Calculated properties

According to r²SCAN + SOC, positive charge carriers (holes) in Ag$_6$ClF$_3$Mo$_2$O$_7$ (space group P3m1, No. 156) has a Seebeck coefficient α for a doping density of 1e+18/cm³ at 300 K of 658 uV/K, a Seebeck coefficient α for a doping density of 1e+19/cm³ at 300 K of 460 uV/K, a Seebeck coefficient α for a doping density of 1e+20/cm³ at 300 K of 267 uV/K and a Seebeck coefficient α for a doping density of 1e+21/cm³ at 300 K of 88 uV/K.
At the r²SCAN+rVV10 level, Ga$_2$Se$_5$ (space group I4/m, No. 87) (T/K = 300) shows a lattice heat conductivity of 3.7 W/(m K), a lattice thermal conductivity without isotope scattering of 3.7 W/(m K), a κ$_{lat}$ (grain size 100 nm) of 2.2 W/(m K), a phonon thermal diffusivity of 2.3 mm²/s, a ρc_v of 1.62 MJ/(m³ K) and a specific-heat-weighted anharmonic phonon linewidth in percent of frequency of 2.0.
According to DFT-r2SCAN, GaNiPd$_3$ (space group C2/m, No. 12) has a volume of 13.9 Å³ per atom.
According to DFT-PBEsol, AlCo$_4$Ga$_3$Y$_2$ (space group Amm2, No. 38) (remark: without LO-TO splitting) has a maximum zone-center phonon frequency (no LO-TO splitting) of 378 1/cm.
Measurements on Hg3O12STe3 (P-1) find a volume of 15.48 Å³/atom (291 K, diffraction). According to r²SCAN+rVV10, Hg$_3$O$_{12}$STe$_3$ (space group P$\bar{1}$, No. 2) has a volume of 15.5 Å³ per atom.
According to r²SCAN + SOC, positive charge carriers (holes) in beta-HNSr has a Seebeck coefficient α for a doping density of 1e+18/cm³ at 600 K of 683 uV/K, a Seebeck coefficient α for a doping density of 1e+19/cm³ at 600 K of 486 uV/K, a Seebeck coefficient α for a doping density of 1e+20/cm³ at 600 K of 297 uV/K and a Seebeck coefficient α for a doping density of 1e+21/cm³ at 600 K of 144 uV/K.
At the DFT-r2SCAN level, alpha-Bi (uniaxial strain ∥ [1$\bar{1}$00]: +3%, transverse dimensions constant) shows an electronic density of states near the Fermi level (within about 0.2 eV) of 0.084 states/eV per atom, a strain energy per atom of 6.714 meV atom⁻¹ and a σ$_{uniaxial}$ (tensile > 0) of 1.912 GPa.
According to DFT-r2SCAN, B$_2$CCo$_2$Y$_2$ (space group C2/m, No. 12) has a DOS at E$_F$ of 0.40 per eV per atom.